DFT results

r²SCAN+U+rVV10 run on CsCrSn2Br8 in P-1 finished: electron density of states mass = 6.1 m_e, effective density of conduction states at 300 K = 3.8e+20 per cm³, distance to the next conduction band of its spin = 0.09 eV, hole mass = 2.3 m_e, hole density of states mass = 3.7 m_e, effective density of valence states at 300 K = 1.8e+20 per cm³
optPBE-vdW run on AlTiZn in P-6m2, no. 187, same cell size and shape as TiZnGa (remark: without LO-TO splitting) finished: highest zone-center phonon frequency = 354 cm-1
DFT-r2SCAN run on RbSc(SeO3)(SeO4) in R-3m finished: mean electron effective mass = 2.00 m_e
r²SCAN+SOC run on BiCa3P in Pm-3m, no. 221 finished: valence split off energy = 1.26 eV, valence spin splitting = 0.00 meV, valence spin splitting coefficient α = 0.00 eV Å, conduction spin splitting = 0.00 meV, conduction spin splitting coefficient α = 0.00 eV Å
DFT-r2SCAN run on O9Ra3Tc2 in R-3m, no. 166 finished: nearest neighbours (Tc–O) = 1.81 Å, nearest neighbours (Ra–O) = 2.83 Å
r²SCAN+SOC run on AsCaPSrZn in Cmc21, no. 36, conduction-band electrons finished: Seebeck coefficient at 300 K (doping 1e+18 per cm³) = -402 μV/K, Seebeck coefficient at 300 K (doping 1e+19 per cm³) = -212 μV/K, Seebeck coefficient at 300 K (doping 1e+20 per cm³) = -72 μV/K, Seebeck coefficient at 300 K (doping 1e+21 per cm³) = -32 μV/K
r²SCAN+rVV10 run on MoS8Ta3 in Cm, no. 8 finished: net magnetic moment = 0.0 μB/atom
DFT-r2SCAN run on CoGaSc2 in Fm-3m, no. 225 finished: log moment slope with log volume = 0.76, hydrostatic bulk modulus = 92.5 GPa
DFT-r2SCAN run on CaLa2N4Th in I4/mmm, no. 139 finished: hole mass (in the ab plane) = 0.47 m_e, hole mass (along c) = 3.2 m_e
DFT-r2SCAN run on Ge2Pt in Fm-3m, no. 225 finished: volume = 18 Å³/atom; vs expt.: Ge2Pt (Pnnm): volume 17.39 Å³/atom (diffraction)
DFT-r2SCAN run on a-Zr0.5Si0.22Hf0.2La0.08O1.96 (remark: a learned potential made the glass) finished: static dielectric constant = 18.328
PET-OMAD-S (machine-learned potential) run on Ag2CaS4Sn in I-42m, no. 121 finished: bulk modulus = 48 GPa
DFT-PBEsol run on AlB2P2Sb in P3m1 finished: shear modulus (Hill average) = 74.72 GPa, Young's modulus (Hill average) = 181.9 GPa, Poisson's ratio (Hill average) = 0.217, longitudinal speed of sound in a polycrystal = 7.305 km/s, transverse speed of sound in a polycrystal = 4.391 km/s, elastic Debye temperature = 566.9 K
DFT-r2SCAN run on Br2CsF2Rb in I4mm, no. 107, under an applied pressure of 3 GPa finished: lattice constant a = 3.996 Å, lattice constant c = 19.48 Å, density = 4.442 g/cm³, mean distance to the nearest neighbour = 2.528 Å, shortest distance from Br to its first shell of neighbours = 2.329 Å, longest distance from Br to its first shell of neighbours = 2.631 Å
r²SCAN+rVV10 run on PaPo3Rb in P63/mmc, no. 194 finished: states at the Fermi level per eV per atom of its element (Pa 6d) = 0.21, states at the Fermi level per eV per atom of its element (Pa 5f) = 0.50, states at the Fermi level per eV per atom of its element (Po 6p) = 0.037
DFT-PBEsol run on MoNb2Zr(110) in P4/mmm, no. 123, slab thickness = 9.1 Å finished: surface energy = 2.2 J/m2